the study of a defect (r2SCAN+rVV10, against HSE06's band edges, with one trapped carrier's self-interaction removed) run on orthorhombic PNF2 (space group #36), Si_P finished: energy of formation of the defect with the Fermi energy at the gap centre, in the growth limit that favours it = 1.94 eV
r2SCAN+rVV10 run on trigonal copper telluride (Cu7Te4) (space group #164) finished: D_calc = 7.50 g cm⁻³, energy relative to competing phases = -8 meV atom⁻¹, cohesive energy (E_coh) = 3.61 eV/atom, DOS at E_F = 0.27 per eV per atom
r2SCAN+rVV10 run on monoclinic rubidium praseodymium samarium selenide (Rb3Pr2SmSe6) (space group #12) (remark: 4f levels left out) finished: energy above the convex hull = 1 meV atom⁻¹, D_calc = 4.99 g cm⁻³
r2SCAN meta-GGA run on hexagonal Gd2O3 (space group #164), T/K = 300 finished: κ_L = 5.0 W m⁻¹ K⁻¹, phonon thermal conductivity of the isotopically pure crystal = 5.0 W m⁻¹ K⁻¹, κ_lat (grain size 100 nm) = 3.8 W m⁻¹ K⁻¹, thermal diffusivity α (lattice only) = 2.1 mm²/s, heat capacity at constant volume (C_v) = 2.43 MJ/(m³ K), heat-capacity-weighted mean anharmonic linewidth relative to frequency (%) = 3.2; vs measured: Gd2O3 (Ia-3): thermal conductivity 0.1 W/(cm K), or 10 W/(m K)
r2SCAN meta-GGA run on tetragonal intermetallic VNi2Pt (space group #139) finished: density of states at the Fermi level with spin-orbit coupling = 0.69 per eV per atom, E_coh with spin-orbit coupling = 5.07 eV/atom
r2SCAN+U+rVV10 run on cubic cesium manganese iodide (Cs2MnI6) (space group #225) finished: density of states at the Fermi level with spin-orbit coupling = 0.63 per eV per atom
r2SCAN meta-GGA run on monoclinic intermetallic Ti2Nb3Cu2 (space group #12) finished: titanium site moment = 0.57 μ_B, copper site moment = 0.04 μ_B
r2SCAN+rVV10 run on monoclinic potassium sodium thallium chloride (KNaTlCl3) (space group #11) finished: K 3p orbital occupancy per atom = 6.0, centre of gravity of the occupied K 3p states with respect to the top of the valence band = -11.77 eV, Tl 6s orbital occupancy per atom = 1.9, centre of gravity of the occupied Tl 6s states with respect to the top of the valence band = -3.01 eV, Tl 6p orbital occupancy per atom = 0.8, Cl 3p orbital occupancy per atom = 5.7
HSE06+BSE run on trigonal CsRbCdFeH6 (space group #156) finished: lowest dipole-allowed exciton energy = 2.900 eV
r2SCAN meta-GGA run on NbWIr2 (space group P4/mmm) finished: imaginary part of the interband dielectric function at 3 eV = 24, imaginary part of the interband dielectric function at 5 eV = 15
DFT (PBEsol) run on orthorhombic potassium lithium oxide (KLiO) (space group #64) finished: average volume per atom = 15 Å³/atom
TM run on rhombohedral vanadium tin oxide (VSnO2) (space group #166), Pb_Sn, 25% Pb doping finished: DOS within ~0.4 eV of E_F = 0.558 states/eV per atom, spin polarization P close to the Fermi level = 80.21 %, net spin magnetisation per cell = 7.465 μ_B, maximum local spin moment = 1.758 μ_B
r2SCAN meta-GGA run on Co2PdPtSi2 (space group P4mm) finished: modulus of rigidity = 62.3 GPa, E = 170 GPa, Poisson's ratio = 0.37, D_calc = 10.5 g cm⁻³, bulk modulus = 211 GPa
r2SCAN+rVV10 run on monoclinic Mo3ReSe4Te4 (space group #6), uniaxial [010] strain of +0.5% finished: unit-cell parameter a = 5.959 Å, lattice constant b = 3.400 Å, unit cell dimension c = 13.67 Å, D_calc = 7.798 g cm⁻³, average distance from each atom to its closest neighbor = 2.593 Å, minimum first-shell distance around Te = 2.708 Å
MACE-MPA-0 (machine-learned potential) run on Ag2CdGeS3Te (space group Cm) finished: bulk modulus K = 42 GPa
r2SCAN+rVV10 run on orthorhombic La2Si2I (space group #74) finished: wavelength of the reflectance dip = 410 nm, dip reflectivity R_dip = 30 %
r2SCAN meta-GGA run on monoclinic intermetallic Sc5Ni (space group #12) finished: electric field gradient V_zz at Ni = 3.00 ×10²¹ V/m², electric field gradient asymmetry η at the nickel nucleus = 0.66, modulus of the nickel nuclear quadrupole coupling e²Qq/h = 11.8 MHz, highest NQR transition frequency for Ni = 6.30 MHz
DFT-LDA run on tetragonal intermetallic Ba2Zn (space group #139) finished: DOS within ~0.2 eV of E_F = 1.019 states/eV per atom, Fermi-surface average of v_F = 4.097 10⁵ m/s
HSE06+SOC run on half-Heusler TiIrAs (space group F-43m), electrons finished: peak relaxation-time-normalized power factor at 300 K with S at least 100 μV K⁻¹ in absolute value = 21 ×10¹⁰ W/(m K² s)
GFN1-xTB (tight binding) run on rhombohedral ordered AlP0.75As0.25 (space group #160), (0001) plane strained biaxially by -0.5% finished: E(ε) − E(0) = 0.502 meV atom⁻¹, average of the two in-plane principal stresses (tension taken as positive) = -0.764 GPa
r2SCAN meta-GGA run on molybdenite (MoS2) (space group #194), (N_S + W_Mo) complex finished: complex binding energy ((N_S-W_Mo)⁰ formed from N_S⁰ + W_Mo⁰, energy released on pairing) = 0.08 eV, complex binding energy ((N_S-W_Mo)⁻ formed from N_S⁻ + W_Mo⁰, energy released on pairing) = 0.07 eV
r2SCAN meta-GGA run on Na6U2Mo4O21 (space group P-1) finished: average volume per atom = 14 Å³/atom; vs measured: volume 14.33 Å³/atom (diffraction)
DFT (PBEsol) run on tetragonal intermetallic TaVCu6Zn4 (space group #139), shear strain of +2.4% between the [110] and [001] directions finished: lowest ω_opt(Γ) (< 0 if imaginary) = 84.55 1/cm
HSE06 hybrid DFT run on orthorhombic potassium sodium plutonium oxide (KNa2PuO5) (space group #71) finished: computed band gap = 3.3 eV